DFT results

Cd4Zn4Se7Te (P3m1), neutral Se vacancy (site 5 of 7), 48-atom cell by GGA-PBEsol (remark: doubtful) -> net magnetic moment of the simulation cell (spin only) 0.104 μB, maximum site-projected spin moment 0.009 μB
L21 Co₂ZnGe(110) by RPBE -> E_ads(N) from RPBE 0.13 eV
Ti4C2ON (R-3m) by r²SCAN -> electric field gradient (EFG) Vzz at carbon nuclei 0.14 ×10²¹ V/m², asymmetry parameter of the electric field gradient at C 0.00, electric field gradient (EFG) Vzz at oxygen nuclei -0.34 ×10²¹ V/m², asymmetry parameter of the electric field gradient at O 0.00, magnitude of CQ(O) 0.209 MHz, highest nuclear quadrupole resonance frequency of oxygen 0.063 MHz
monoclinic Ca₃Al₂N₄ (#15) by r²SCAN -> average volume per atom 13.2 A^3/atom; vs lab value: volume = 13.42 Å³/atom (293 K, diffraction)
NaLiCeF6 (P-31c) by r²SCAN -> E_hull 62 meV atom⁻¹, energy of cohesion 4.88 eV atom⁻¹, crystallographic density Dx 3.78 g cm⁻³
tetragonal Au₄Cr (#87) by GGA-PBEsol (remark: not the ground state; without LO-TO splitting) -> highest phonon wavenumber at q = 0 (without LO–TO splitting) 184 cm-1
tetragonal Sr₈AgBi₅ (#82) by r2SCAN shifted to the HSE06 gap+SOC -> calculated absorption threshold measured from the band-gap energy 0.13 eV, direct absorption onset at α = 10 μm⁻¹ 1.15 eV, linear absorption coefficient (direct transitions, 589 nm) 32 per μm, theoretical maximum power conversion efficiency of a 0.5 μm thick solar cell from direct absorption 25.3 %
SrCa3GeSi3 (Pmm2) by r²SCAN -> stiffness matrix element C44 33.5 GPa, stiffness matrix element C55 35.1 GPa, stiffness matrix element C66 51.5 GPa
orthorhombic Sr₃Ni₃Cu (#63) by r²SCAN -> real part of the dielectric constant at a wavelength of 633 nm -1.1, imaginary relative permittivity (2nk) at 633 nm 16
monoclinic RbTlMnBr₄ (#11) by r2SCAN+U+rVV10 -> separation of the two highest valence bands in the VBM spin channel 0.00 eV
tetragonal BaAlSn₃ (#107), 119Sn Mössbauer spectrum by r²SCAN -> average Mössbauer isomer shift (IS) referenced to CaSnO₃ or SnO₂ 2.26 mm/s
tetragonal CuNiP (#129) by GGA-PBEsol -> D(E) averaged from about 0.2 eV below to about 0.2 eV above EF 0.632 states/eV per atom, GH 25.54 GPa, aggregate Young's modulus Y (VRH) 72.95 GPa, C11 229.3 GPa, C12 113.0 GPa, C13 136.7 GPa
tetragonal Mg₉GaSn₂ (#123) by r²SCAN -> Fermi-level DOS projected onto Ga 4s orbitals (per eV per Ga atom) 0.037, Fermi-level DOS projected onto Ga 4p orbitals (per eV per Ga atom) 0.63, Fermi-level DOS projected onto Sn 5s orbitals (per eV per Sn atom) 0.024, Fermi-level DOS projected onto Sn 5p orbitals (per eV per Sn atom) 0.39
tetragonal CsLiCu₂Se₃ (#131) by r²SCAN -> difference in %R between polarizations (λ = 555 nm) 2 points
monoclinic K₂Mg₃Cl₈ (#12) by r2SCAN+rVV10 -> gravimetric heat capacity at constant volume (298 K) 0.696 J g⁻¹ K⁻¹
tetragonal La₂Ni₂SnSiC₂ (#99) by PBEsol+DMFT -> largest local d moment surviving at long times in the paramagnet 0.056 μB, max. d-shell μ_inst 0.969 μB, quasiparticle mass renormalization 1.166
monoclinic Cu₂InSeS₂(010) (#9), 17.4 Å film by HSE -> work function 6.04 eV
orthorhombic MgCrIrS₄(101) (#74) by r²SCAN -> E_surf 1.08 J m-2
trigonal YCuSeS (#156) by r²SCAN -> formation enthalpy -1.52 eV atom⁻¹
tetragonal SrBe₂N₂ (#140), at 600 K by r²SCAN -> κ_lat (a axis) 11 W/mK, lattice thermal conductivity along the b axis 11 W/mK, c-axis phonon thermal conductivity kph 3.5 W/mK
tetragonal MgCoP (#129) by r²SCAN -> formation enthalpy -0.56 eV atom⁻¹
orthorhombic Ca₂Cu₃O₅ (#65) by r²SCAN -> one-dimensional rms displacement of Ca atoms at 0 K 0.048 Å, one-dimensional rms displacement of Cu atoms at 0 K 0.040 Å, one-dimensional rms displacement of O atoms at 0 K 0.060 Å
NH4NiMoSe4 (P1) by r2SCAN+rVV10 shifted to the HSE06 gap -> index of refraction at 38° to the b-axis for a wavelength of 589 nm 2.48, index of refraction at 589 nm almost perpendicular to the ab-plane 2.50, refractive index at 589 nm for light polarized at 13° to a 2.98
Sr2GeSe4 (Ama2) by r2SCAN+rVV10 shifted to the HSE06 gap -> refractive index in the long-wavelength limit 2.37, ε∞ 5.62, index of refraction at 589 nm 2.52, optical birefringence (λ → ∞) 0.067, optical anisotropy Δn (589 nm) 0.079, direct absorption onset at α = 1 μm⁻¹ 3.37 eV